FeOCl-type zirconium nitride iodide | r2SCAN+rVV10 (remark: without LO-TO splitting) | top zone-centre optical mode: 635 cm⁻¹
Zr5Ti9S28 (C2/m) | HSE06 hybrid DFT | theoretical E_g: 1.00 eV
TlIrO3 (R-3) | vdW-DF3-opt2 | net magnetic moment μ: 0.00 Bohr magnetons per atom
LiHoF4 (I41/a) | r2SCAN+rVV10 | density: 5.96 g/cm3 | formation energy ΔE_cp relative to the most competing phases: 1 meV per atom [experimental value: density 5.72 g/cm³ (scheelite)]
Na2Nb3Tc3Te6 (P-6) | r2SCAN+rVV10 | V/N: 24.6 Å³ per atom
LaAgAl (Pnma) | r2SCAN meta-GGA | V/N: 23.8 Å³ per atom
HfV2NbN4 (P-6m2) | PET-OMAD-S (machine-learned potential) | lowest optical-branch frequency at the BZ center (negative for an imaginary mode): 97.85 cm⁻¹
ScGaPAs (R3m), constrained to the InGaPAs lattice | PET-OMAD-S (machine-learned potential) | bulk elastic modulus: 67 GPa
Ba4Ac2Al9 (R-3m) | r2SCAN meta-GGA | V/N: 28.9 Å³ per atom
ordered K1.5Li1.5Bi (P-6m2) | HSE06+D4 | theoretical smallest direct gap: 0.624 eV
CrO (chromium monoxide) (C2/m), start: HSE06 | G0W0 from HSE06 | HSE06+G0W0 band gap: 3.61 eV | minimum direct quasiparticle gap within a single spin channel (G_0W_0, HSE06 starting point): 3.80 eV | exchange splitting of the conduction band minimum from G0W0 on top of HSE06: 0.00 eV | valence band edge spin splitting (HSE06+G0W0): 0.00 eV
Li9Sm3Tl4 (C2) | DFT (PBEsol) | V/N: 20.8 Å³ per atom
Y2BiI2 (P-3m1) | r2SCAN+rVV10 | density: 6.03 g/cm3 | formation energy ΔE_cp relative to the most competing phases: -9 meV per atom | energy of cohesion: 4.19 eV/atom | density of states at the Fermi level: 0.31 per eV per atom
CsRb3H4 (Pm-3m) | PET-OMAD-S (machine-learned potential) | polycrystalline transverse sound velocity: 1.645 km s⁻¹ | Debye temperature from elastic wave velocities: 178.1 K
HfNbC2 (P4/mmm), 1/1 superlattice | rev-vdW-DF2 | V/N: 11.8 Å³ per atom
LaPt2Cd3 (P6/mmm) | r2SCAN meta-GGA | V/N: 21.4 Å³ per atom
Ba4Cu2Fe2O9 (C2) | r2SCAN meta-GGA | net magnetic moment μ: 0.00 Bohr magnetons per atom
Al3AsSe3 (Cm) | HSE06+D3 | total (electronic + ionic) dielectric constant: 8.6
Pd2TiTe2 (P-3m1) | DFT (PBEsol) | E_form: -0.49 eV/atom
HfMoN (P3m1) | r2SCAN meta-GGA | E_form: -0.85 eV/atom
CsSrBr3 (cesium strontium bromide) (Pnma), ε_[010] = -1.5%, uniaxial | DFT (PBEsol) | strain-induced change in total energy: 0.825 meV per atom | applied uniaxial stress (σ > 0 for tension): -0.394 GPa
NaAs2O3Cl (P6mm) | r2SCAN+rVV10 | net magnetic moment μ: 0.00 Bohr magnetons per atom
YNi2B2C (yttrium nickel borocarbide) (I4/mmm) | DFT (PBEsol) | bulk resistivity at room temperature: 29.4 uOhm cm [experimental value: resistivity 36 μΩ cm (single crystal, 300 K)]
TaReP (Pnma) | DFT (PBEsol) | density: 15.35 g/cm3 | density of states at the Fermi level: 0.57 per eV per atom
ZrWSi (P3m1) | DFT (PBEsol) | E_form: 0.02 eV/atom
cubic rubidium selenide, (001) plane strained biaxially by +0.75% | SevenNet-0 (machine-learned potential) | V/N: 45.2 Å³ per atom [experimental value: unstrained Rb2Se (Fm-3m): volume 42.97 Å³/atom (diffraction)]
α-NaFeO2-type potassium bismuth sulfide(11-20) surface, 12.3 Å thick film | DFT-LDA (remark: doubtful: it includes the strain energy of another functional's geometry) | specific surface energy: 0.50 J/m²
NiH (nickel hydride) (Fm-3m) | HSEsol | theoretical E_g: 0.00 eV
ordered Sn0.5Ge0.5 (I-4m2), ε_[110] = +3.6%, uniaxial | revPBE | mean density of states in a window of roughly ±0.2 eV centred on E_F: 0.476 states/eV per atom | Fermi-surface average of v_F: 12.03 10⁵ m/s
RuCuAl2 (P4/mmm) | DFT (PBEsol) | bulk resistivity at room temperature: 9.4 uOhm cm
Al2Ir (P4/mmm) | DFT (PBEsol) | theoretical E_g: 0.00 eV
NbVO3(OH) (Cc) | r2SCAN+rVV10 | largest site-resolved magnetic moment: 1.91 μ_B | FM stabilisation energy against the most favourable competing order: 6.8 meV per magnetic atom